Simulation summary

| Compound | Space group | System | experiment | Functional | Remark | Result |
|---|---|---|---|---|---|---|
| Zn5MgSSe5 | Cm | antimony substitutional on zinc (site 1 of 5), sublattice concentration 1/15 | - | LDA | doubtful: the moment doesn't fit the electron count, so bands are partly filled on this k-mesh | calculated largest gap near E_F 0.891 eV; calculated E_gap (HOMO-LUMO) 0.000 eV |
| Fr2Te3 | Cc | bismuth substitutional on tellurium (5-fold site), sublattice concentration 1/18 | - | HSE06 | - | calculated largest gap near E_F 0.596 eV |
| Zn2CdMg2O5 | R-3m | neutral cadmium-on-magnesium antisite defect, supercell of 40 atoms | - | HSEsol | - | calculated largest gap near E_F 2.593 eV; calculated E_gap (HOMO-LUMO) 2.593 eV |
| tetragonal barium peroxide | I4/mmm | - | - | DSH | - | calculated largest gap near E_F 5.569 eV; calculated E_gap (HOMO-LUMO) 5.569 eV |
| Ba2In2O5 (barium indate) | Pmm2 | neutral indium vacancy defect (4-fold site), supercell of 36 atoms | Ba2In2O5 (Ima2): optical gap 2.94 eV (at an unstated temperature, by diffuse reflectance spectroscopy, on a polycrystal) | r2SCAN+D4 | doubtful: the moment doesn't fit the electron count, so bands are partly filled on this k-mesh | calculated largest gap near E_F 1.707 eV; calculated E_gap (HOMO-LUMO) 0.000 eV |
| gamma-YDS | - | sulfur substitutional on oxygen (site 3 of 4), x_S = 2.38% | - | r2SCANh | doubtful: the cell isn't fully relaxed | calculated largest gap near E_F 5.930 eV; calculated E_gap (HOMO-LUMO) 5.930 eV |
| In2LaCsBr6 | R3 | neutral lanthanum-on-indium antisite defect (site 1 of 2), supercell of 40 atoms | - | RS-DDH | - | calculated largest gap near E_F 2.956 eV; calculated E_gap (HOMO-LUMO) 1.424 eV |
| GaIn7Se5S3 | - | germanium substitutional on indium (site 1 of 7) in a sheet, sublattice concentration 1/14 | - | r2SCAN+D3(BJ)-ATM | - | calculated largest gap near E_F 1.492 eV; calculated E_gap (HOMO-LUMO) 0.000 eV |
| Y2C3N6 | C2/m | germanium substitutional on nitrogen (site 3 of 3), sublattice concentration 1/18 | - | PBE0 | - | calculated largest gap near E_F 2.339 eV; calculated E_gap (HOMO-LUMO) 2.339 eV; M_tot per cell 1 μB; largest local magnetic moment (spin contribution) 0.088 μB |
| AuLaS2 | R-3m | platinum substitutional on gold, sublattice concentration 1/7 | - | N12-SX | - | calculated largest gap near E_F 1.702 eV; calculated E_gap (HOMO-LUMO) 1.337 eV; M_tot per cell 1 μB; largest local magnetic moment (spin contribution) 0.682 μB |
| HfSc2MgO6 | R3 | niobium substitutional on hafnium, sublattice concentration 1/4 | - | HSE06 | - | calculated largest gap near E_F 3.725 eV; calculated E_gap (HOMO-LUMO) 1.819 eV; M_tot per cell 1 μB; largest local magnetic moment (spin contribution) 0.673 μB |
| Ga2InB2P5 | R3m | - | - | MS-B86bl | - | calculated largest gap near E_F 0.392 eV; calculated E_gap (HOMO-LUMO) 0.392 eV |
| Mg2Cr3GaS8 | R-3m | - | - | SOGGA | not the ground state | calculated largest gap near E_F 0.396 eV; calculated E_gap (HOMO-LUMO) 0.396 eV |
| beta-lutetium pyrosilicate | - | scandium substitutional on lutetium, x_Sc = 25% | undoped Lu2Si2O7 (C2/m): optical gap 7.15 eV (10 K, exciton peak in synchrotron VUV luminescence excitation) | r²SCAN | - | calculated largest gap near E_F 5.308 eV; calculated E_gap (HOMO-LUMO) 5.308 eV |
| CrCsP2S7 | C2 | chlorine substitutional on sulfur (site 1 of 4), sublattice concentration 1/28 | - | DD-RSH-CAM | - | calculated largest gap near E_F 2.390 eV; calculated E_gap (HOMO-LUMO) 2.390 eV; M_tot per cell 11 μB; largest local magnetic moment (spin contribution) 3.032 μB |
| Ga7InP8 | Amm2 | neutral indium-on-gallium antisite defect (site 4 of 4), supercell of 32 atoms | - | MS1 | - | calculated largest gap near E_F 1.804 eV; calculated E_gap (HOMO-LUMO) 1.804 eV |
| BaW2O6 | C2/m | - | - | HSEsol | - | calculated largest gap near E_F 2.442 eV; calculated E_gap (HOMO-LUMO) 2.442 eV |
| Rb3NaW2O8 | P-3m1 | - | - | OFR2 | - | calculated largest gap near E_F 4.918 eV; calculated E_gap (HOMO-LUMO) 4.918 eV |
| Ni2ScAsO6 | R3 | cadmium substitutional on scandium, sublattice concentration 1/4 | - | r2SCAN0 | doubtful: the run may have ended in a false, metastable or unconverged electronic or spin state | calculated largest gap near E_F 4.164 eV; calculated E_gap (HOMO-LUMO) 0.000 eV |
| Zn2CaRb2S4 | C2/m | neutral sulfur vacancy defect (3-fold site), supercell of 36 atoms | - | evGW0@r2SCAN | - | calculated largest gap near E_F 3.395 eV; calculated E_gap (HOMO-LUMO) 3.395 eV |
| Li8TeS3 | Pm-3m | bromine substitutional on tellurium, sublattice concentration 1/4 | - | r2SCAN+D3(BJ) | - | calculated largest gap near E_F 2.943 eV; calculated E_gap (HOMO-LUMO) 0.000 eV |
| ScLaGeO5 | C2/c | zirconium substitutional on lanthanum, sublattice concentration 1/4 | - | DD-r2SCANH | - | calculated largest gap near E_F 3.698 eV; calculated E_gap (HOMO-LUMO) 2.963 eV; M_tot per cell 1 μB; largest local magnetic moment (spin contribution) 0.727 μB |
| RaHfO3 | Pm-3m | neutral Ra-on-Hf antisite, 35-atom cell | - | HSE06 | - | calculated largest gap near E_F 4.034 eV; calculated E_gap (HOMO-LUMO) 0.450 eV; M_tot per cell 2 μB; largest local magnetic moment (spin contribution) 0.341 μB |
| Sc4C3 | I-43d | - | - | M06-SX | - | calculated largest gap near E_F 1.278 eV; calculated E_gap (HOMO-LUMO) 1.278 eV |
| Rb2TeAt6 | I4/m | neutral rubidium vacancy defect, supercell of 36 atoms | - | PBEsol | - | calculated largest gap near E_F 1.044 eV; calculated E_gap (HOMO-LUMO) 0.000 eV |
| NiMg4O5 | C2/m | gallium substitutional on nickel, sublattice concentration 1/5 | - | MVS | - | calculated largest gap near E_F 1.888 eV; calculated E_gap (HOMO-LUMO) 0.000 eV |
| Na2ThF6 | P321 | Cl substituting for F (3-fold site), 1 in 18 | - | r2SCANh | - | calculated largest gap near E_F 7.395 eV; calculated E_gap (HOMO-LUMO) 7.395 eV |
| InGa7AsP7 | Pm | far pair | - | r²SCAN | - | calculated largest gap near E_F 1.643 eV; calculated E_gap (HOMO-LUMO) 1.643 eV |
| Zn4CdO5 | Imm2 | arsenic substitutional on oxygen (next to 2 Cd and 2 Zn), sublattice concentration 1/15 | - | evGW0@r2SCAN | doubtful | calculated largest gap near E_F 0.921 eV; calculated E_gap (HOMO-LUMO) 0.921 eV |
| MnRbCl2Br | I4/mcm | neutral chlorine vacancy defect, supercell of 30 atoms | - | SOGGA | - | calculated largest gap near E_F 2.173 eV; calculated E_gap (HOMO-LUMO) 0.000 eV |
| ZrSi3O8 | Cmmm | neutral silicon vacancy defect (site 2 of 2), supercell of 24 atoms | - | SCAN | - | calculated largest gap near E_F 3.843 eV; calculated E_gap (HOMO-LUMO) 0.000 eV |
| GeSi3 | P-4m2 | - | - | GFN1-xTB (tight binding) | - | calculated largest gap near E_F 0.420 eV; calculated E_gap (HOMO-LUMO) 0.420 eV |